r²SCAN gives the (0001) surface of LiGaSn (space group P63mc, No. 186) a specific surface energy of 0.63 J m⁻².

r²SCAN gives Na2VO3 (space group C2/c, No. 15) a volume of 10.7 Å³ per atom.

HSE06 gives Hf replacing La (HfLa) in a-O60La20Al20 (site-averaged) (remark: this method missed its lab check; a learned potential made the glass; only 1 of 6 sites gave a value) a vertical trap level above the valence band edge for q = +1 → 0 of 5.54 eV and a vertical transition level (+1 → 0), depth below the conduction band minimum of -0.34 eV.

HSE06 gives YSbOSe2 (space group P4/nmm) a calculated bandgap of 0.00 eV.

GGA-PBEsol gives PbTe2 (space group I4/mcm, No. 140) a volume of 32.1 Å³ per atom.

r²SCAN+rVV10 gives CsTbCdSe3 (space group Cmcm, No. 63) a √⟨u_a²⟩ of Cd at 298 K of 0.112 angstrom, a root-mean-square displacement of cadmium atoms along b at 298 K of 0.143 angstrom, a root-mean-square displacement of cadmium along the c axis at 298 K of 0.103 angstrom, a √⟨u_a²⟩ of Se at 298 K of 0.105 angstrom, a root-mean-square displacement of selenium atoms along b at 298 K of 0.116 angstrom and a root-mean-square displacement of selenium along the c axis at 298 K of 0.105 angstrom.

r²SCAN+rVV10 predicts that GeSbBr8 (space group C2, No. 5) has a ΔH_f of -0.58 eV atom⁻¹.

r²SCAN+rVV10 predicts that MnTe2 (space group R-3m, No. 166) has a m(Mn) of 3.62 μ_B and a m(Te) of -0.20 μ_B. In the lab, MnTe2 (Pa-3) shows an ordered moment of 4.28 μB (for Mn, 4 K, neutron diffraction).

r²SCAN gives Ca4Pd3Au (space group P4/mmm) an average interband contribution to Im(ε) in the 800–2500 nm range of 37.

r²SCAN predicts that SrMg3Ga2 (space group C2/m) has a lightness in the CIE L*a*b* color space of 82, a colour parameter a* of 1, a CIELAB b* of -1 and a CIELAB chroma C* of 1.

r²SCAN predicts that LaRhPdSn (space group P-3m1, No. 164) has an interband imaginary permittivity ε″ at 3 eV of 8.7 and an interband imaginary permittivity ε″ at 5 eV of 7.9.

r²SCAN+rVV10 with HSE06 band edges gives P212121 As2O5(101) on R-3c Al2O3(0001) a valence band offset ΔE_v (positive if lower in Al2O3) of -0.60 eV and a conduction band offset ΔE_c (positive if lower in Al2O3) of -5.01 eV.